Simulation summary

| Formula | Space group | System | Method | Result | observed |
|---|---|---|---|---|---|
| ordered Ga0.75Al0.25N | #215 | uniaxial [001] strain of +1.6% | rev-vdW-DF2 | calculated band gap 2.28 eV | Ga0.75Al0.25N (alloy, amorphous): optical gap = 4.1 eV (film, from transmission cutoff near 300 nm, UV-visible transmission) |
| Ba2MgSe2Cl2 | #139 | - | PET-OMAD-S (machine-learned potential) | lowest optical phonon at the zone centre (negative if imaginary) -30.14 cm⁻¹ | - |
| K3CaPu2O9 | #164 | - | DFT (r2SCAN) | net moment 0.07 μB per atom | - |
| Ba2LaRuO6 | #2 | - | PBEsol+SOC | largest spin moment on one atom 1.936 μB; largest orbital moment on one atom, in size 0.030 μB | ordered moment = 1.96 μB (powder, for Ru, neutron diffraction) |
| rhombohedral GeTe | - | +0.5% (0001) biaxial strain | DFT (r2SCAN) | strain normal to the (0001) plane -0.560 % | - |
| Cu2InAlSeS3 | #1 | - | HISS | calculated band gap 2.57 eV | - |
| (001) ScNiC2 surface | #129 | outermost layer ScC, subsurface C | DFT (r2SCAN) | tensile surface stress averaged over directions 3.9 N/m | - |
| BaCuScTeSe2 | Cmcm | - | hybrid DFT (HSE06) | calculated least direct gap 1.26 eV; calculated band gap with spin-orbit coupling 0.94 eV; calculated least direct gap with spin-orbit coupling 1.12 eV | - |
| Pd5Au2Te | #12 | silver dopant on a palladium site (next to 8 Pd and 4 Te), sublattice concentration 1/20 | DFT (r2SCAN) | lattice constant a 5.934 Å; lattice constant b 5.935 Å; lattice constant c 8.052 Å; mean distance from the doped site to its 12 nearest neighbours 2.877 Å; change in volume per atom 0.697 % | - |
| Zr3VSe8 | #166 | sheet, 1 layer thick | rVV10 | cleavage energy 0.37 J/m² | - |
| CoCuF4 | #65 | SL with (m, n) = (1, 1) | v2-sregTM | net moment 0.67 μB per atom | - |
| Ga14O20S | P-1 | - | DFT (r2SCAN) | net moment 0.00 μB per atom | - |
| HfSBr | #160 | - | DFT-LDA | density 7.41 g/cm³; energy above competing phases 153 meV/atom; states at Fermi level 0.89 per eV per atom | - |
| MnRuRhGa | #216 | - | DFT (r2SCAN) | states at the Fermi level per eV per atom of its element (Mn 3d) 0.46; states at the Fermi level per eV per atom of its element (Ru 4d) 0.85; states at the Fermi level per eV per atom of its element (Rh 4d) 0.47; states at the Fermi level per eV per atom of its element (Ga 4s) 0.023; states at the Fermi level per eV per atom of its element (Ga 4p) 0.10 | - |
| CoMoTeO6 | #18 | - | r2SCAN+U+rVV10 | electrons per atom (filled shells, Co 3d) 7.2; band centre from the valence band top (filled shells, Co 3d) -2.44 eV; electrons per atom (filled shells, Mo 4d) 3.4; band centre from the valence band top (filled shells, Mo 4d) -4.65 eV; electrons per atom (filled shells, Te 5s) 1.4; band centre from the valence band top (filled shells, Te 5s) -8.20 eV | - |
| film of Cmcm Pd3Te2(010) on Pm-3m SrTiO3(100) | - | - | r2SCAN+rVV10 | shortest distance across 2.27 Å; interface dipole 2.29 eV | - |
| K2TcBrCl5 | I4mm | - | r2SCAN+rVV10 | energy of formation -1.63 eV per atom | - |
| VO2 | #62 | - | r2SCAN+U | electrons per atom (filled shells, V 3d) 3.0; band centre from the valence band top (filled shells, V 3d) -3.96 eV; electrons per atom (filled shells, O 2p) 4.8; band centre from the valence band top (filled shells, O 2p) -4.44 eV | - |
| CuMg(SO4)2 | P21/c | - | DFT (r2SCAN) | volume 11.6 Å³ per atom | - |
| BaRh(PO4)2 | #12 | - | DFT (r2SCAN) | shear modulus 41.0 GPa; Young's modulus 104 GPa; Poisson ratio 0.26; density 4.40 g/cm³; hydrostatic bulk modulus 63.4 GPa; universal anisotropy index 0.78 | - |
| Al4AsS3 | #139 | uniaxial [001] strain of +2.4% | HSEsol | volume 17.1 Å³ per atom | - |
| Sr3Ni2P3 | #63 | - | DFT (r2SCAN) | permittivity at 633 nm (ε1) 5.7; permittivity at 633 nm (ε2) 11 | - |
| ScGaS3 | #62 | electrons | r2SCAN + SOC | Seebeck coefficient at 900 K (doping 1e+18 per cm³) -759 μV/K; Seebeck coefficient at 900 K (doping 1e+19 per cm³) -560 μV/K; Seebeck coefficient at 900 K (doping 1e+20 per cm³) -362 μV/K; Seebeck coefficient at 900 K (doping 1e+21 per cm³) -169 μV/K | - |
| Ge2Te2Se | #36 | - | DFT (r2SCAN) | volume 26.8 Å³ per atom | - |
| LaH3 | #225 | - | DFT (r2SCAN) | energy above hull 0.0 meV/atom; cohesive energy 3.41 eV/atom; density 5.45 g/cm³ | density = 5.36 g/cm³ (cubic, 298 K) |
| CsLaS2O8 | P-3m1 | - | DFT (PBEsol) | calculated smallest direct gap 4.867 eV | - |
| Sr2LaUS6 | P21/c | - | r2SCAN+rVV10 shifted to the HSE06 gap | refractive index at 589 nm (at 6° from a) 2.46; refractive index at 589 nm (nearly perpendicular to the ab plane) 2.48; refractive index at 589 nm (along b) 2.50 | - |
| Ga4NAs2Sb | I-42m | at 1.5 GPa | DFT (PBEsol) | lowest optical phonon at the zone centre (negative if imaginary) 73.24 cm⁻¹ | - |
| (110) Au2P3 surface | #12 | outermost layer half a plane of Au, subsurface Au and P | DFT (r2SCAN) | outer atoms move out from slab middle (Au) -1.10 Å | - |
| Sr8P5H | #82 | - | r2SCAN+rVV10 | field gradient Vzz (H) -0.051 ×10²¹ V/m²; field gradient's asymmetry (H) 0.00; quadrupole coupling size (H) 0.0035 MHz; highest NQR line (H) 0.0026 MHz | - |
| ZnGa2S4 | P-42m | interstitial H | r2SCAN with HSE06 band edges | transition level above valence band (+1/-1) 2.45 eV; transition level below conduction band (+1/-1) 0.73 eV | - |
| Sr6Au2Ga | #69 | - | r2SCAN+rVV10 | nearest neighbours (Sr–Au) 3.24 Å; nearest neighbours (Sr–Ga) 3.31 Å | - |